When tetragonal AgCuCdSnSe4 (I-4, #82) is calculated with r2SCAN+rVV10, the isochoric heat capacity (50 K) is 87.2 J/(mol K), the isochoric heat capacity (100 K) is 147.2 J/(mol K), the isochoric heat capacity (200 K) is 183.2 J/(mol K), the isochoric heat capacity (298 K) is 192.0 J/(mol K), the isochoric heat capacity (600 K) is 197.6 J/(mol K) and the isochoric heat capacity (1000 K) is 199.2 J/(mol K).

We ran r2SCAN+rVV10 on hexagonal Sr4OBr6 (P6_3mc, #186) and found that its isochoric heat capacity (50 K) is 132 J/(mol K), its isochoric heat capacity (100 K) is 210 J/(mol K), its isochoric heat capacity (200 K) is 252 J/(mol K), its isochoric heat capacity (298 K) is 263 J/(mol K), its isochoric heat capacity (600 K) is 272 J/(mol K) and its isochoric heat capacity (1000 K) is 273 J/(mol K).

We ran r2SCAN+rVV10 on gamma-GaSe (R3m, #160) and found that its isochoric heat capacity (50 K) is 15.8 J/(mol K), its isochoric heat capacity (100 K) is 31.8 J/(mol K), its isochoric heat capacity (200 K) is 43.6 J/(mol K), its isochoric heat capacity (298 K) is 46.8 J/(mol K), its isochoric heat capacity (600 K) is 49.2 J/(mol K) and its isochoric heat capacity (1000 K) is 49.6 J/(mol K). Experimentally, GaSe (P-6m2) has a heat capacity of 47.9 J/(mol K) (calorimetry 60-300 K).

When TiNiSi-type LaPtSn (Pnma, #62) is calculated with r²SCAN, the isochoric heat capacity (50 K) is 40.8 J/(mol K), the isochoric heat capacity (100 K) is 62.1 J/(mol K), the isochoric heat capacity (200 K) is 71.4 J/(mol K), the isochoric heat capacity (298 K) is 73.2 J/(mol K), the isochoric heat capacity (600 K) is 74.4 J/(mol K) and the isochoric heat capacity (1000 K) is 74.7 J/(mol K).